First-principles data

| formula | symmetry | system | experimental value | theory | result |
|---|---|---|---|---|---|
| ordered Hf0.5Zr0.5N | P6_3/mmc, no. 194 | - | - | r2SCAN | Im ε_inter at ħω = 3 eV 7.8; Im ε_inter at ħω = 5 eV 7.8 |
| Al2AuPd4Y | I4/mmm, no. 139 | - | - | r2SCAN | V_zz(Y) -2.23 ×10²¹ V/m²; η_Q(Y) 0.00; V_zz(Pd) -2.20 ×10²¹ V/m²; Pd quadrupolar coupling constant C_Q (absolute value) 35.1 MHz; highest NQR transition frequency for Pd 10.5 MHz |
| MnIr2Te6 | C2/m | - | - | r2SCAN | manganese 3d occupation number per atom 5.5; occupied Mn 3d band center relative to the Fermi level -3.36 eV; iridium 5d occupation number per atom 8.1; occupied Ir 5d band center relative to the Fermi level -3.06 eV; tellurium 5s occupation number per atom 1.9; occupied Te 5s band center relative to the Fermi level -11.87 eV |
| CoCu2 | P2/m, no. 10 | - | - | LDA | DOS within ~0.2 eV of E_F 0.847 states/eV per atom; spin polarization around the Fermi energy -63.10 %; maximum atom-resolved spin moment 1.517 μB |
| ordered In0.75Ga0.25P | R-3m, no. 166 | - | In0.75Ga0.25P (P63mc): band gap = 1.6 eV (nanostructure, 10 K, photoluminescence assigned to band-to-band emission) | HSE06 | calculated VBM–CBM gap 0.00 eV |
| NaN3 | R-3m | - | static permittivity = 6.4 | r2SCAN | static relative permittivity 4.6 |
| chalcopyrite BCuSe2 | - | at 300 kelvin | - | r2SCAN | κ_ph 7.3 W m-1 K-1; κ_L (isotopically pure) 7.5 W m-1 K-1; lattice thermal conductivity κ_L for 100 nm grains 3.7 W m-1 K-1; phononic thermal diffusivity 3.5 mm²/s; isochoric volumetric heat capacity 2.09 MJ/(m³ K); heat-capacity-weighted anharmonic phonon linewidth as a percentage of frequency 1.4 |
| As3Mg2PSi2 | C2, no. 5 | (110)-oriented surface, terminated by a half layer of As over Mg, from the bulk band edges | - | r2SCAN | CBM depth below vacuum 3.45 eV |